Computed values

crystal; space group; system; functional; remark; result; expt.
FeRu2Ir9; P4/mmm, No. 123; -; DFT-r2SCAN; -; "nearest neighbours (Ru–Ir) 2.68 Å; nearest neighbours (Fe–Ir) 2.70 Å; nearest neighbours (Ir–Ir) 2.70 Å"; -
Ca3Rh8B6; Fmmm, No. 69; -; DFT-r2SCAN; -; highest phonon energy 88 meV; -
brownmillerite barium indate; -; +1% biaxial strain in the (001) plane; DFT-HSE06; -; calculated smallest direct gap 2.125 eV; Ba2In2O5 (Ima2): optical gap = 2.94 eV (at an unstated temperature, by diffuse reflectance spectroscopy, on a polycrystal)
Au2Al; C2/m, No. 12; -; DFT-r2SCAN; without LO-TO splitting; highest zone-center phonon frequency 299 cm⁻¹; -